DFT (r2SCAN) run on Sr2YMnS5 (space group No. 36) finished: E_form = -2.0 eV/atom
HSE03 run on HfNb3CN3 (space group No. 221) finished: ν_VRH = 0.273, speed of sound (longitudinal, polycrystalline) = 7.527 km s⁻¹, polycrystalline transverse sound velocity = 4.204 km s⁻¹, ΘD (elastic) = 628.1 K
DFT (r2SCAN) run on TaCo3Zn2 (space group No. 65) finished: tantalum 5d density of states at the Fermi energy per eV per tantalum atom = 0.23, cobalt 3d density of states at the Fermi energy per eV per cobalt atom = 0.36, zinc 3d density of states at the Fermi energy per eV per zinc atom = 0.014
DFT (r2SCAN) run on Hf2CuAs (space group No. 11) finished: elastic tensor component C11 = 280 GPa, elastic tensor component C12 = 98.3 GPa, elastic tensor component C13 = 95.1 GPa, elastic tensor component C22 = 263 GPa, elastic tensor component C23 = 115 GPa, elastic tensor component C33 = 227 GPa
hybrid DFT (HSE06) run on HfGe (space group No. 225), (001) slab, 10.7 Å film finished: theoretical electronic band gap = 0.0 eV; vs experimental value: bulk HfGe (Pnma): band gap = 0 eV (metallic, no gap)
DFT (r2SCAN) run on Ta2V3Ge (space group P63/mmc), (11-23) surface finished: surface formation energy = 2.8 J/m2
EAM (force field) run on Co2PtNi3 (space group No. 38) finished: Voigt–Reuss–Hill shear modulus = 65.29 GPa, Young's modulus (Voigt–Reuss–Hill average) = 175.7 GPa, ν_VRH = 0.346, speed of sound (longitudinal, polycrystalline) = 4.827 km s⁻¹, polycrystalline transverse sound velocity = 2.343 km s⁻¹, ΘD (elastic) = 348.5 K
DFT (r2SCAN) run on Sr2Rh2Ir (space group No. 71) finished: net magnetization = 0.0 Bohr magnetons per atom
DFT (r2SCAN) run on YSc5Se6 (space group No. 12) finished: reflectance dip wavelength = 430 nm, R at the reflectance dip = 6 %
DFT (r2SCAN) run on Y5In (space group Cmmm) finished: number of electrons outside the atoms per formula unit = 0.48
r2SCAN+rVV10 run on LaAuSb2 (space group No. 129) finished: CIE 1976 lightness = 80, CIELAB red-green coordinate a* = -4, yellowness (b*) = 0.00, chroma (C*ab) = 4
DFT (r2SCAN) run on Eu2Rh5B4 (space group No. 69) finished: E_form = -0.7 eV/atom